First-principles data

compound  space group  case  functional  remark  result  measured
monoclinic tribarium tungstate  P2₁/c  -  r2SCAN  -  elastic constant (C11) 145 GPa; elastic constant (C12) 105 GPa; elastic constant (C13) 75.5 GPa; elastic constant (C22) 141 GPa; elastic constant (C23) 62.6 GPa; elastic constant (C33) 168 GPa  -
orthorhombic ScZr₂Fe  Immm  -  r2SCAN  -  energy of formation 0.02 eV/atom  -
tetragonal Zn₅Al₄  I4/mmm  -  r2SCAN  -  permittivity at 633 nm (ε1) -16; permittivity at 633 nm (ε2) 26  -
tetragonal CaSnTe₂  P4/mmm  -  HSE06  -  computed band gap 0.50 eV  -
Gd2ReC2  Pnma  -  r2SCAN  -  mean Bader basin volume (Gd) 17.1 Å³; mean Bader basin volume (Re) 22.1 Å³; mean Bader basin volume (C) 14.5 Å³  -
tetragonal Zn₅Ga₂  I4/mmm  -  r2SCAN  -  electrons per atom (filled shells, Zn 3d) 10; band centre from the Fermi level (filled shells, Zn 3d) -7.96 eV; electrons per atom (filled shells, Ga 4s) 1.3; band centre from the Fermi level (filled shells, Ga 4s) -5.73 eV; electrons per atom (filled shells, Ga 4p) 2.2; band centre from the Fermi level (filled shells, Ga 4p) -4.53 eV  -
C6H7N3O  C2/c  -  r²SCAN+rVV10  -  energy above hull 268 meV/atom; cohesive energy 4.78 eV/atom; density 1.54 g/cm³  -
orthorhombic Pd₅Pt₆Sb  Immm  -  r2SCAN  -  resistivity times mean free path along worst axis 11.4 ×10⁻¹⁶ Ω m²  -
triclinic Rb₂KWCl₈  P-1  -  r²SCAN+U+rVV10  -  mean Bader basin volume (Rb) 27.6 Å³; mean Bader basin volume (K) 23.1 Å³; mean Bader basin volume (W) 11.7 Å³; mean Bader basin volume (Cl) 32.1 Å³  -
3R-gallium(II) selenide  -  holes  HSE06 + spin-orbit coupling  -  Seebeck coefficient at 900 K (doping 1e+18 per cm³) 576 μV/K; Seebeck coefficient at 900 K (doping 1e+19 per cm³) 378 μV/K; Seebeck coefficient at 900 K (doping 1e+20 per cm³) 191 μV/K; Seebeck coefficient at 900 K (doping 1e+21 per cm³) 58 μV/K  -
orthorhombic Hg₂BeTe₃  Cmc2₁  -  r²SCAN+rVV10  -  bulk over shear modulus 2.45; longitudinal sound speed 3.18 km/s; transverse sound speed 1.64 km/s; mean sound speed 1.83 km/s; Debye temperature 176 K; minimum lattice thermal conductivity 0.37 W/(m K)  -
rhombohedral YRh₁₂B₆  R-3m  -  r2SCAN  -  field gradient Vzz (Y) -5.47 ×10²¹ V/m²; field gradient's asymmetry (Y) 0.00; field gradient Vzz (B) 0.62 ×10²¹ V/m²; field gradient's asymmetry (B) 0.79; quadrupole coupling size (B) 0.605 MHz; highest NQR line (B) 0.332 MHz  -
Ba2Sr3Mg4  P-3m1  -  r2SCAN  -  field gradient Vzz (Ba) 1.48 ×10²¹ V/m²; field gradient's asymmetry (Ba) 0.00; quadrupole coupling size (Ba) 8.47 MHz; highest NQR line (Ba) 4.24 MHz  -
CsCl-type PdAl  -  -  r2SCAN  -  plasma frequency 8.32 eV; rms Fermi velocity 11.3 ×10⁵ m/s; resistivity times mean free path 8.13 ×10⁻¹⁶ Ω m²  -
orthorhombic Pd₃Pb₂Sb  Cmc2₁  (310)-oriented surface  r²SCAN+rVV10  -  surface energy 0.95 J/m2  -
trigonal Cs₃Bi(PO₄)₂  P-3m1  -  HSE06  -  computed least direct gap 5.29 eV; computed band gap with spin-orbit coupling 4.29 eV; computed least direct gap with spin-orbit coupling 4.49 eV  -
TiTaNb3  C2/m  -  r2SCAN  -  resistivity times mean free path along worst axis 9.38 ×10⁻¹⁶ Ω m²  -
SrCu3Zn2  Cmcm  -  r2SCAN  -  mean Bader basin volume (Sr) 19.7 Å³; mean Bader basin volume (Cu) 17.5 Å³; mean Bader basin volume (Zn) 15.9 Å³  -
tetragonal Ga₂SnTe  I-42d  at a temperature of 600 K  r²SCAN+rVV10  -  lattice thermal conductivity within one 100 nm grain (a) 2.4 W/(m K); lattice thermal conductivity within one 100 nm grain (b) 2.4 W/(m K); lattice thermal conductivity within one 100 nm grain (c) 2.0 W/(m K)  -
hexagonal NbV₆Sn₆  P6/mmm  -  r2SCAN  -  interband ε2 (0.5 eV) 45; interband ε2 (0.75 eV) 40; interband ε2 (1 eV) 30; interband ε2 (1.25 eV) 30; interband ε2 (1.5 eV) 25; interband ε2 (2 eV) 20  -
hexagonal ZrTi₆Bi₆  P6/mmm  -  r2SCAN  -  interband ε2 (0.5 eV) 41; interband ε2 (0.75 eV) 52; interband ε2 (1 eV) 43; interband ε2 (1.25 eV) 28; interband ε2 (1.5 eV) 23; interband ε2 (2 eV) 20  -
zincblende Si₀.₅Ge₀.₅  -  complex formed by a Ge vacancy defect and B substituting for Si, ordered alloy  HSE06  B_Si–v_Ge(0) can rearrange into a lower defect; shallow levels aren't counted  highest stable charge 0 e  -
rhombohedral Hf₂MoCr₃  R-3m  -  r2SCAN  -  log moment slope with log volume 9.59; hydrostatic bulk modulus 101 GPa  -
monoclinic Ba₆Sb₂NSe  P2₁/c  -  r²SCAN+rVV10  -  electrons per atom (filled shells, Ba 5p) 6.0; band centre from the Fermi level (filled shells, Ba 5p) -14.41 eV; electrons per atom (filled shells, Sb 5s) 1.8; band centre from the Fermi level (filled shells, Sb 5s) -8.96 eV; electrons per atom (filled shells, Sb 5p) 4.8; band centre from the Fermi level (filled shells, Sb 5p) -2.15 eV  -
hexagonal Mg₃RhIr₂Sn₃  P-62m  -  r2SCAN  -  unscreened plasma energy of free electrons 4.37 eV; least unscreened plasma energy over polarisations 3.76 eV; lowest plasmon 16.58 eV; plasmonic quality −ε1/ε2 at 633 nm 0.21; sunlight absorbed by an opaque piece 41 %; daylight through a 10 nm film 36 %  -
monoclinic Ca₂Sn₃Al  Cm  -  r2SCAN  -  lowest optical phonon at the zone centre (negative if imaginary) 58.76 cm⁻¹  -
orthorhombic Ni₆Rh₅Pt  Immm  -  r2SCAN  -  net moment 0.88 μB/atom  -
orthorhombic BaZnMnTe₃  Cmcm  -  r²SCAN+rVV10  -  distance to the next valence band of its spin 0.20 eV  -
monoclinic magnesium sesquicarbide  C2/m  (100)-oriented surface, 18.6 Å thick layer  LDA  -  surface ionization energy 4.30 eV  -
rhombohedral MnB₂GeO₆  R-3  collinear AFM, moments changing sign from one (10-10) plane to the next  PBEsol  -  computed band gap 2.21 eV  -
monoclinic Nb₂V₂CN₃  Pm  -  HISS  doubtful: the run may have ended in a false, metastable or unconverged electronic or spin state  density of states within about 0.2 eV of the Fermi level 0.220 states/eV per atom  -
rhombohedral gallium(III) nitride  R3m  -  r2SCAN  -  volume 11.4 Å³/atom  GaN (P63mc): volume 11.52 Å³/atom (diffraction)